Within HSE, monoclinic Ac$_3$AuO$_6$ (No. 10) is found to have a calculated least direct gap of 3.35 eV, a calculated band gap with spin-orbit coupling of 3.28 eV and a calculated least direct gap with spin-orbit coupling of 3.30 eV.

Within MACE-MPA-0 (machine-learned potential), rhombohedral CaSnO$_3$ (No. 148) (uniaxial strain ε = -2% along [11$\bar{2}$0]) is found to have a volume of 13.8 Å³ per atom. In the lab, unstrained CaSnO3 (R-3) shows a volume of 13.29 Å³/atom (diffraction).

The (010) surface of SiGe (P21/m) (5.9 Å film, hydrogen-capped) was studied in HSE, where its surface electron affinity equals 2.94 eV.

GaP(100) with a NbPd$_3$(001) overlayer was studied in r2SCAN+rVV10, where its shortest distance across equals 2.39 Å and its interface dipole equals -1.26 eV.

Within HSE, tetragonal Nb$_7$Sn (No. 139) is found to have a calculated band gap of 0.00 eV.

Within r²SCAN, cubic BaBiO$_3$ (No. 225) is found to have an interband ε2 (3 eV) of 1.6 and an interband ε2 (5 eV) of 4.8.

A Cu-on-Rh substitution in tetragonal TaRh$_2$Zn (No. 139) (1 in every 16 substituted) was studied in r2SCAN+SOC, where its substitution energy equals 1.71 eV.

Cu(100) with a HfGe$_2$(010) overlayer was studied in r2SCAN+rVV10, where its work of separation equals 2.95 J/m², its shortest distance across equals 2.47 Å and its contact potential equals -0.680 eV.

A neutral Sn interstitial in orthorhombic Sr$_5$Pd$_2$Sn (No. 69) (cell size N$_{atoms}$ = 32) was studied in rev-vdW-DF2 (remark: doubtful: a label or description may not fit the structure that was computed), where its density of states within about 0.4 eV of the Fermi level equals 0.540 states/eV per atom.

WO2 (Fm-3m) (+1% biaxial strain in the (001) plane) was studied in GGA-PBEsol, where its lowest optical phonon at the zone centre (negative if imaginary) equals -193.3 cm⁻¹.

monoclinic Zr$_2$TiSe$_6$ (No. 12) was studied in rVV10, where its formation energy equals -1.22 eV per atom.

Within r²SCAN, Li4P4O8N4H4·4H2O (P-1) is found to have an electrons per atom (filled shells, H 1s) of 0.4 and a band centre from the valence band top (filled shells, H 1s) of -7.25 eV.

tetragonal Ba$_2$SrMoO$_6$ (No. 87) was studied in r2SCAN shifted to the HSE06 gap, where its onset of direct absorption at 1 per μm equals 3.93 eV, its calculated onset above band gap equals 0.31 eV, its onset of direct absorption at 10 per μm equals 4.14 eV, its direct absorption at 589 nm equals 0.00 per μm and its efficiency of an ideal solar cell 0.5 μm thick by direct absorption equals 0.2 %.

trigonal CaAt$_2$ (No. 164) was studied in CAM-B3LYP, where its calculated smallest direct gap equals 6.569 eV.

triclinic CuSn(SO$_4$)$_2$ (No. 2) was studied in r2SCAN+U, where its Neel temperature equals 0.73 K, its mean field temperature equals 1.9 K, its Curie Weiss temperature equals -2.0 K, its magnon bandwidth equals 1.0 meV, its fastest magnon speed equals 0.67 km/s and its slowest magnon speed equals 0.13 km/s.

monoclinic Na$_2$ThSnTe$_4$ (No. 10) was studied in r2SCAN with spin–orbit coupling, where its valence spin splitting equals 0.00 meV, its valence spin splitting coefficient α equals 0.00 eV Å, its conduction spin splitting equals 0.00 meV and its conduction spin splitting coefficient α equals 0.00 eV Å.